## NaLiPaCl6 (sodium lithium protactinium chloride) (space group P-31c)
HSE06 results
calculated band gap: 3.4 eV

## La3Se4 (space group I-43d)
HSE06 results
calculated band gap: 0.0 eV
lab value: band gap 0 eV (a metal, no gap)

## NaLiHg2I6 (space group Cm)
HSE06 results
calculated band gap: 2.4 eV

## Na2InVF6 (space group P1)
HSE06 results
calculated band gap: 3.3 eV

## intermetallic Sc4Ni3Ga (space group R-3m)
r2SCAN results
calculated band gap: 0.0 eV

## kesterite Cu2ZnSnSe4 (space group I-4), at 3 GPa
evGW0@r2SCAN results
calculated band gap: 0.4 eV
lab value: Cu2ZnSnSe4 (kesterite, I-4) at ambient pressure: band gap 1.0 eV (approximate value)

## Pd5AlSn (space group P4/mmm)
r2SCAN results
calculated band gap: 0.0 eV

## GePdTe3 (space group C2/m)
ωB97X results
remark: doubtful
calculated band gap: 5.1 eV

## Na3VO3Se (space group R3c)
HSE06 results
calculated band gap: 4.1 eV

## InMg2N4P (space group Pmn2_1)
DD-r2SCANH with spin-orbit coupling results
calculated band gap: 3.9 eV

## intermetallic RuIr2 (space group P-3m1)
HSE06 results
calculated band gap: 0.0 eV

## intermetallic HfTa3W4 (space group P4/mmm)
TPSS results
calculated band gap: 0.0 eV

## intermetallic Rh2Ga2Sn (space group P-3m1)
HSE06 results
calculated band gap: 0.0 eV

## AsCa2GaGe (space group P2_1/m), (010)-oriented surface, 8.3 Å thick layer
LDA results
remark: doubtful: the gap is so narrow that the bands may be crossed or inverted
calculated band gap: 0.0 eV

## Zn5SeTe4 (space group Cm), +3% uniaxial strain along [001], other dimensions held
HSE06 results
calculated band gap: 1.9 eV

## Na2CuBi (space group Cmcm)
HISS results
calculated band gap: 1.1 eV

## GeSeY (space group P4/nmm)
HSE06 results
calculated band gap: 0.0 eV

## GeSe3Y4 (space group Cmmm)
HSE06 results
calculated band gap: 0.0 eV

## Na3Ca2TcO6 (space group C2/m)
HSE06 results
calculated band gap: 1.8 eV

## CuScSnSeS2 (space group Cmcm)
HSE06 results
calculated band gap: 1.3 eV

## HNaS (space group I4/m), under biaxial strain of +1.2% in the (001) plane
GW (G0W0 from r2SCAN) results
calculated band gap: 5.0 eV

## AlCuSSe (space group Cc)
PBEsol results
calculated band gap: 1.3 eV

## CaBiNiO5 (calcium bismuth nickel oxide) (space group P2_1/c)
r2SCAN+U results
calculated band gap: 1.2 eV

## Pb2MgSnSe4 (space group P2/m), on the lattice of Pb2CdSnSe4
PBEsol results
calculated band gap: 0.0 eV